With HISS, we obtain for W5Ag [Cmmm] a cell volume per atom of 16 Å³/atom.
Calculations on SnZnP14 [#62] (uniaxial [010] strain of +1.5%) with PET-MAD-S 1.6 (machine-learned potential) yield a cell volume per atom of 21 Å³/atom.
Calculations on ZnCu2Hf2 [#127] with DFT (r2SCAN) yield a cell volume per atom of 16 Å³/atom.
Measurements on NbNi2Sn (Fm-3m) find a volume of 14.58 Å³/atom (diffraction). With rSCAN, we obtain for NbNi2Sn [Fm-3m] a cell volume per atom of 15 Å³/atom.
With r2SCAN+rVV10, we obtain for AuS [#12] a cell volume per atom of 22 Å³/atom.
Calculations on Sr2CN2F2 [P-3m1] (+0.5% uniaxial strain along [1-100]) with DFT-PBEsol yield a cell volume per atom of 17 Å³/atom.
With DFT (r2SCAN), we obtain for Ag3Ca4Ge [#166] (under 3 GPa pressure) a cell volume per atom of 23 Å³/atom.
With DFT-PBEsol, we obtain for ordered In0.8Ga0.2As0.6P0.4 [#44] a cell volume per atom of 21 Å³/atom.
With PET-OMat-S (machine-learned potential), we obtain for Sn4Ge2Si3C3 [#8] a cell volume per atom of 20 Å³/atom.
With r2SCAN+rVV10, we obtain for Mg3In4Bi5 [C2/m] a cell volume per atom of 29 Å³/atom.
With HISS+SOC, we obtain for SnCa6Se2S6 [#225] a cell volume per atom of 25 Å³/atom.
Calculations on ordered Ga0.5Al0.5P0.5Sb0.5 [#160] with DFT (r2SCAN) yield a cell volume per atom of 24 Å³/atom.
With DFT (r2SCAN), we obtain for AgVZr2N [#123] a cell volume per atom of 16 Å³/atom.
Calculations on FeBi2O5 [#4] with r2SCAN+U+rVV10 yield a cell volume per atom of 13 Å³/atom.
Calculations on Ta2YB6 [#191] with DFT (r2SCAN) yield a cell volume per atom of 10 Å³/atom.
With DFT-PBEsol, we obtain for In2Pt3 [#194] (uniaxial [1-100] strain of -1%) a cell volume per atom of 18 Å³/atom.
Calculations on ordered Pd5Zn0.5Cd0.5 [#12] with hybrid DFT (HSE06) yield a cell volume per atom of 15 Å³/atom.
Calculations on LaMg5 [P6/mmm] with DFT (r2SCAN) yield a cell volume per atom of 26 Å³/atom.
With HSEsol, we obtain for OsTi3 [#71] a cell volume per atom of 15 Å³/atom.
Calculations on ZnSbAs2 [#8] with SG4 yield a cell volume per atom of 21 Å³/atom.
Calculations on YI2Cl [#12] with r2SCAN+rVV10 yield a cell volume per atom of 40 Å³/atom.
With rev-vdW-DF2, we obtain for InAl2N3 [P-3m1] a cell volume per atom of 10 Å³/atom.
Calculations on Cd3PI2Cl [Pm] with r2SCAN+rVV10 yield a cell volume per atom of 32 Å³/atom.
In the lab, Ga2O3 (C2/m) at ambient pressure shows a volume of 10.44 Å³/atom (273 K, diffraction). Calculations on bixbyite Ga2O3 (under 3 GPa pressure) with PET-OMat-S (machine-learned potential) yield a cell volume per atom of 10 Å³/atom.